Calculations on Fe3Rh7O15 in P63/mcm with r²SCAN+U yield a bulk modulus B of 175 GPa. With DFT-r2SCAN, we obtain for CuFe3Zr2 in #194 a width of the energy range where the principal components of Re ε differ in sign of 0.00 eV and a mean interband ε″ (800–2500 nm) of 57. Calculations on AlAuS2 in #15 (ε_biax = +1.5% in the (001) plane) with DFT-PBEsol yield a strain-induced change in total energy of 3.228 meV per atom and a ⟨σ_∥⟩ (tension positive) of 1.868 GPa. In the lab, Cu2ZnSiTe4 (I-42m) shows a band gap of 1.47 eV (stannite, 300 K, direct). With LDA (VWN), we obtain for stannite Cu2ZnSiTe4 in I-42m a calculated lowest direct bandgap of 0.148 eV. Experimentally, NaVO3 (Cc) has a volume of 13.74 Å³/atom (diffraction). With DFT-r2SCAN, we obtain for alpha-sodium metavanadate a volume of 13.8 Å³ per atom. Calculations on the (001) surface plane of Bi7Nd3 in #71 with r²SCAN+rVV10 yield a workfunction of 4.32 eV. With r²SCAN+U, we obtain for langasite-type Ba3Fe3NbO14Si2 (calculated at 600 K) a wavenumber below which vibrational modes carry 50% of the heat current of 45 cm-1 and a wavenumber below which vibrational modes carry 90% of the heat current of 255 cm-1. Calculations on Al2CaGa2Sr in #164 with DFT-r2SCAN yield a Ga magnetic moment of -0.06 μ_B and an Al magnetic moment of 0.07 μ_B.